DFT results

crystal, symmetry, case, method, remark, result, observed
Sc2Te4V, Cm, -, r2SCAN+rVV10, -, V/N 27 A^3/atom, -
CrPd9Sb2, P4/mmm, -, r2SCAN, -, Sb quadrupolar coupling magnitude 11.9 MHz; highest zero-field quadrupole resonance frequency of the Sb nuclei 3.56 MHz, -
C8H17Cl4N3O4Sn, Ima2, -, r2SCAN+rVV10, -, average electron effective mass 7.20 m₀, -
Ba2O5Sb2, P2_1/c, -, r2SCAN, -, ratio of bulk to shear moduli (K/G) 1.81; speed of sound (longitudinal) 3.74 km s⁻¹; sound velocity vT (shear mode) 2.11 km s⁻¹; Debye velocity 2.35 km s⁻¹; Debye temperature 267 K; minimal lattice thermal conductivity (k_min) 0.64 W/m·K, -
Ba4Si23, Pm-3n, dilute B atom occupying a Si lattice site, r2SCAN, -, dissolution energy at saturation 0.28 eV; ΔV -14.3 Å³ per solute atom, -
LaGdSi2I2, P3m1, -, r2SCAN+rVV10, -, formation enthalpy -1.2 eV atom⁻¹, -
MgZn2TeO6, C2/c, -, r2SCAN, -, ω_max 783 cm⁻¹; zone-center wavenumber νLO of the highest longitudinal mode 783 cm⁻¹; first moment of the normalized phonon density of states 382 cm⁻¹; Debye temp. (from avg. phonon frequency) 732 K; widest gap in the phonon density of states 7 cm⁻¹; zero-point vibrational energy (ZPVE) 71.0 meV atom⁻¹, -
CeIn5Rh, P4/mmm, -, optB88-vdW, -, bulk modulus 69 GPa, "bulk modulus 82.5 GPa (tetragonal HoCoGa5 type, single crystal, 300 K, resonant ultrasound spectroscopy)"
CaYCuS3, Cmcm, electrons, r2SCAN+SOC, -, (S²σ/τ)_max at room temperature 4.8 ×10¹⁰ W/(m K² s); (S²σ/τ)_max at T = 600 K 13 ×10¹⁰ W/(m K² s); (S²σ/τ)_max at T = 900 K 23 ×10¹⁰ W/(m K² s), -
As2STi5, Pbam, -, r2SCAN, -, electronic density of states at the Fermi level N(EF) 0.45 per eV per atom, -
Cr3MgO12Y4, P-1, -, r2SCAN+U, -, electron effective mass me* (3° off the b-axis) 1.5 m₀; electron effective mass at 5° from the normal to the bc plane 5.5 m₀; effective mass mn* for electrons 5° away from the c axis 39 m₀, -
Mo0.238Cr0.762Si2, P6_222, randomly mixed alloy, r2SCAN, -, enthalpy of mixing 17.3 meV atom⁻¹; regular solution parameter Ω 0.287 eV per shared site; mass density 5.46 g/cc; unit-cell volume increase over the Vegard value 0.5 %, -
As2CaO8V, C2/m, -, PBEsol+DMFT, -, largest lasting magnetic moment of any d shell in the paramagnetic regime 0.992 μB; maximum short-time (τ = 0) d-shell moment 1.529 μB, -
amorphous Ta53Ti28Nb11Si8 oxide, -, -, r2SCAN+rVV10, a learned potential made the glass, average Born effective charge of Nb 6.52 e; average Born effective charge of O -2.50 e; average Born effective charge of Si 4.17 e; average Born effective charge of Ta 6.42 e; average Born effective charge of Ti 4.98 e, -
B3CaCrO7, Cmme, -, r2SCAN+U, -, bulk modulus 194 GPa, -
BaCu2Pt3, P6/mmm, "La atom occupying a Ba lattice site, site fraction 1/6", r2SCAN, -, length of lattice vector a 5.498 Å; cell length c 4.106 Å; avg. dopant–NN distance (18 neighbors) 3.311 Å; ΔV/V (per-atom volumes) -0.613 %, -
scandium bromide, R-3, absolute temperature 600 K, r2SCAN+rVV10, -, cubic anharmonic force as a percentage of the harmonic force at classical thermal displacements 28; Γ_4ph as a percentage of Γ_total for heat-carrying phonons 24; coherences' conductivity κC as a percentage of total lattice thermal conductivity 19, -
AsGaInN, R3m, -2% (0001) biaxial strain, HSE06, doubtful, elastic strain energy 8.256 meV atom⁻¹, -
Pt4Rh5, I4/mmm, (301) surface, r2SCAN, -, DFT-r2SCAN adsorption energy of atomic hydrogen -0.675 eV; energy of adsorption of CO (r²SCAN meta-GGA) -2.23 eV; atomic hydrogen adsorption energy minus CO adsorption energy from the r²SCAN meta-GGA 1.56 eV, -
Y2Fe2Ir3B4, Fmmm, -, r2SCAN, -, absolute local spin moment on Fe including SOC 2.29 μB, -
BrCl5Sr3, Amm2, -, PBEsol, -, Debye temperature derived from elastic moduli 215.7 K, -
Ag2CdCl6Ge, R3, -, r2SCAN, -, lowest q = 0 optical phonon frequency ν_opt (minus sign if imaginary) 34.69 cm⁻¹, -
Co4Rh5Pt, C2221, -, r2SCAN+DMFT at 600 K with a fixed double counting, -, share of the density of states projected onto magnetic ions at the poorer gap edge in dynamical mean-field theory (0 if there is no gap or a wide band sets it) 0.00 %, -
Pt4Sb4Zr3, I-42m, -, r2SCAN, -, average electron effective mass 0.67 m₀, -